Computed values

tetragonal Pd9YLa2 in P4/mmm | r2SCAN | real relative permittivity (n² − k²) at 633 nm: 21 | optical dielectric constant (imaginary part, 633 nm): 19
cubic SnCoMnTi in F-43m | r2SCAN | fractional change in magnetic moment per fractional change in volume: 1.09 | inverse volume compressibility: 122 GPa
CaSO4·2H2O in C2/c | r2SCAN+rVV10 | S quadrupolar coupling constant CQ (absolute value): 1.21 MHz | S NQR frequency ν_NQR (highest line): 0.623 MHz
CaF2-type NiSi2 | r2SCAN | avg. Bader charge (Ni): -0.97 e | avg. Bader charge (Si): 0.48 e
monoclinic VCrLi2S4 in C2/m | r2SCAN | average electron effective mass: 3.20 mₑ
tetragonal Ga4Rh5Sc in P4/mmm | r2SCAN | 400–700 nm absorption cross section per volume of a sphere in water in the small-particle limit: 15 μm²/μm³ | 700–1350 nm absorption cross section per volume of a sphere in water in the small-particle limit: 6.2 μm²/μm³
rhombohedral Ga4PtPd2Ba in R-3m | r2SCAN | Ba 5d contribution to N(EF) in states per eV per Ba atom: 0.36 | Pd 4d contribution to N(EF) in states per eV per Pd atom: 0.21 | Pt 5d contribution to N(EF) in states per eV per Pt atom: 0.23 | Ga 4s contribution to N(EF) in states per eV per Ga atom: 0.063 | Ga 4p contribution to N(EF) in states per eV per Ga atom: 0.27
orthorhombic K2SeO4 in Fddd | r2SCAN shifted to the HSE06 gap | refractive index along the a axis at 589 nm: 1.57 | refractive index n along [010] at λ = 589 nm: 1.58 | refractive index nc at 589 nm: 1.56; vs experiment: K2SeO4 (orthorhombic, Pnma): refractive index = 1.545 (at 589 nm, greatest principal value, 298 K)
cubic Sc4C3 in I-43d, Sc-site Zr | HSE06 (remark: further charges may be stable) | donor level (+/0) above Ev: 1.01 eV | donor level (+/0) below Ec: 0.00 eV
tetragonal ordered Cd0.25Hg0.5Zn0.25Te in I-4 | MACE-MPA-0 (machine-learned potential) | G_Hill: 14.70 GPa | E_VRH: 38.87 GPa | c11: 47.88 GPa | c12: 30.49 GPa | c13: 30.80 GPa | c33: 47.70 GPa
beta-WSi2, +0.8% uniaxial strain along [1-100] | r2SCAN | average Poisson strain: -0.156 %
rhombohedral In2BaP2 in R-3m | r2SCAN (remark: without LO-TO splitting) | maximum zone-center phonon frequency (no LO-TO splitting): 267 1/cm
K2TlInI4 in P2/m | r2SCAN+rVV10 | E_hull: 29 meV per atom | cohesive energy Ec: 2.71 eV per atom | density: 4.42 g/cm³ | E_form (SOC): -1.095 eV per atom
orthorhombic In4Pd3Sr8N5 in Immm | r2SCAN | average QTAIM atomic volume of Sr: 19.9 Å3 | average QTAIM atomic volume of Pd: 25.1 Å3 | average QTAIM atomic volume of In: 36.9 Å3 | average QTAIM atomic volume of N: 17.1 Å3
monoclinic NdO2 in C2/m, (010) face, 4.0 Å film | r2SCAN | maximum site-projected spin moment: 2.852 Bohr magnetons
Sr2Cu(AsO4)2 in C2/m, (310) surface, ending in 3 O over O | r2SCAN | γ_surf: 0.55 J/m^2
P63/mmc Pt2B(0001) on F-43m ZnS(110) | r2SCAN+rVV10 with HSE06 band edges (remark: this method failed a lab check: a barrier's change between two metals on one substrate) | n-type barrier height: 1.58 eV | p-type barrier height: 1.82 eV
zincospiroffite (Zn2Te3O8) | r2SCAN | highest lattice vibrational frequency: 761 1/cm | maximum ωLO(Γ): 761 1/cm | DOS-weighted average phonon frequency ωav: 330 1/cm | Debye temperature from the mean phonon frequency: 632 K | largest phonon DOS gap: 10 1/cm | phonon zero-point energy EZP: 61.3 meV per atom
orthorhombic BaP10 in Cmc21, at 600 K | r2SCAN | phonon frequency at 50% of cumulative κ_lat (grain size 100 nm): 108 1/cm | phonon frequency at 90% of cumulative κ_lat (grain size 100 nm): 208 1/cm
triclinic SnNi8As2 in P-1, (001) face, 6.0 Å film | PBEsol | DOS within ~0.2 eV of EF: 1.034 states/eV per atom
SF6 in P-3m1, (11-20) surface | r2SCAN+rVV10 | γ_surf: 0.10 J/m^2
monoclinic Ca2B6O11 in P21/c, O-site N, site 4e at 0.11 0.64 0.03 | HSE06 | acceptor level (0/−) above Ev: 2.36 eV | acceptor level (0/−) below Ec: 5.16 eV
LaYAsTe in R3m | r2SCAN+rVV10 | La 5d contribution to N(EF) in states per eV per La atom: 0.71 | La 4f contribution to N(EF) in states per eV per La atom: 0.11 | Y 4d contribution to N(EF) in states per eV per Y atom: 0.59 | As 4s contribution to N(EF) in states per eV per As atom: 0.003 | As 4p contribution to N(EF) in states per eV per As atom: 0.066 | Te 5s contribution to N(EF) in states per eV per Te atom: 0.003
Li2BiSbSe4 in P2/m | r2SCAN (remark: doubtful) | average ε∞: 11.43 | n_avg (long-wavelength limit, mean over directions): 3.381
tetragonal SnCrAsO6 in P42nm | r2SCAN+U and HSE06 | ν of the strongest IR band: 496 1/cm | IR intensity of the most intense mode: 2510 km/mol | ΣI_IR: 7626 km/mol | highest longitudinal-optic (LO) polar mode frequency: 800 1/cm
cubic AlBa2SbO6 in Fm-3m, at 300 K | r2SCAN | κL: 9.4 W m-1 K-1 | phonon thermal conductivity of the isotopically pure crystal: 9.4 W m-1 K-1 | κ_lat (grain size 100 nm): 5.7 W m-1 K-1 | thermal diffusivity of the lattice: 3.6 mm²/s | CV per unit volume: 2.61 MJ/(m³ K) | anharmonic phonon linewidth as a percentage of phonon frequency (weighted by heat capacity): 2.0
crystalline RuTc on amorphous Al2O3 with 2 O/nm² between them | r2SCAN with HSE06 band edges (remark: a learned potential made the glass; doubtful) | p-type barrier height: 3.776 eV
tetragonal PdSrGe3 in I4mm, (101) face, outermost layer Ge, subsurface Pd | r2SCAN | WF: 4.70 eV
AuMo6Se6 in C2/m | r2SCAN+rVV10 | E_form: -0.41 eV per atom
orthorhombic Ga4CdSrO8 in Imm2 | r2SCAN | electron DOS effective mass: 0.30 mₑ | effective DOS Nc (T = 300 K): 4.2e+18 cm^-3 | energy separation between the two lowest conduction bands: 4.17 eV | effective mass of holes: 3.9 mₑ | mh* (DOS): 7.5 mₑ | effective DOS Nv (T = 300 K): 5.1e+20 cm^-3
NiAs-type MgTe in P63/mmc, Ge substituting for Te, 6.25% Ge | r2SCAN | computed width of the largest electronic gap close to EF: 0.493 eV | computed energy gap between occupied and unoccupied states: 0.493 eV; vs experiment: undoped MgTe (F-43m): band gap = 3.6 eV
rhombohedral PuAc3Cs3O8 in R-3m | r2SCAN+U | saturation magnetisation μ_0M_s: 0.13 T